Calculated properties

1. Al2PSb (P-4m2), -0.75% uniaxial strain along [001]: LAK (remark: doubtful) electron effective mass m* 0.28 m_0
2. rock-salt SnAs (Fm-3m): r2SCAN resistivity ρ at 300 K 9 μΩ-cm; vs expt.: resistivity 50 μΩ cm (298 K)
3. CoTh (R3̄m, rhombohedral): r2SCAN ρ 10.46 g/cm³, atomization energy per atom 5.35 eV atom⁻¹, DOS(EF) 0.575 per eV per atom
4. Al(OH)2F·H2O (Cmc21): r²SCAN+rVV10 ρ 2.37 g/cm³, atomization energy per atom 4.41 eV atom⁻¹
5. Bi₂InK (I4/mcm, tetragonal): r²SCAN+rVV10 calculated energy gap 0.0 eV
6. Ru₂Nb (I4/mmm, tetragonal): PBEsol bulk modulus B0 266 GPa
7. CdBiO₂Br (Cmcm, orthorhombic): r²SCAN+D4 ρ 7.54 g/cm³
8. NaKB₂O₄ (C2, monoclinic): r2SCAN magnetization M 0.0 μB/atom
9. CsH (Pm-3m): HSE06 calculated energy gap 3.6 eV; vs expt.: CsH (Fm-3m): band gap 4.4 eV (at zero pressure)
10. Na2SnF6 (Fddd): r²SCAN+rVV10 (remark: without LO-TO splitting) highest Γ-point phonon frequency 595 cm-1
11. Fe₄K₂O₇ (P3̄1m, trigonal): r²SCAN+U magnetization M 0.0 μB/atom
12. Bi₈Te₉ (R3̄m, rhombohedral), biaxially strained by -2% in the (0001) plane: rVV10 volume 36 Å³ per atom; vs expt.: unstrained Bi8Te9 (R-3m): volume 34.02 Å³/atom (diffraction)
13. CoRuSi₂ (P4/mmm, tetragonal), using the RuCoAl₂ cell parameters: PBEsol Debye temperature from elastic constants 408.4 K
14. Tl2Cd3Te4 (C2/c): r²SCAN+rVV10 bulk modulus B0 26 GPa
15. half-Heusler NiTiGe, at 12 GPa: PBEsol wavenumber of the lowest-lying optical phonon at the Brillouin zone centre (negative if imaginary) 275.4 cm-1, directionally averaged lattice thermal conductivity κL at room temperature 33.64 W/m-K, orientation-averaged phonon thermal conductivity at room temperature for isotopically pure material 37.39 W/m-K
16. PbAu₃K₂ (P6₃/mmc, hexagonal): r2SCAN ρ 9.43 g/cm³, formation energy with respect to competing phases 96 meV per atom, atomization energy per atom 2.73 eV atom⁻¹, DOS(EF) 0.31 per eV per atom
17. baria (R3m, rhombohedral): r2SCAN formation energy -2.7 eV atom⁻¹; vs expt.: BaO (Fm-3m): formation enthalpy -548 kJ/mol (quoted experimental value)
18. Bi₅Pd₄Cs (P6̄m2, hexagonal), wavelength: 633, thickness: 10: r²SCAN+rVV10, for the best-conducting or the mean polarisation (remark: above a zero of ε1 at 0.47 eV that is too damped to count) lowest plasmon energy (best-conducting or mean polarization) 12.06 eV
19. NbBrCl (P1̄, triclinic): HSE06+D3 volume 21 Å³ per atom
20. Eu3Be3AsP2 (P-62m): r2SCAN formation energy -0.9 eV atom⁻¹
21. Be₄Na₂O₅ (Cm, monoclinic): r2SCAN calculated minimum direct band gap 3.42 eV
22. ScYLi₂O₄ (I4̄m2, tetragonal): HSE06 calculated energy gap 5.9 eV
23. HfSrCs₂O₄ (Pc, monoclinic): r2SCAN volume 24 Å³ per atom
24. LiBiPoI2 (P63mc): optB86b-vdW calculated energy gap 0.9 eV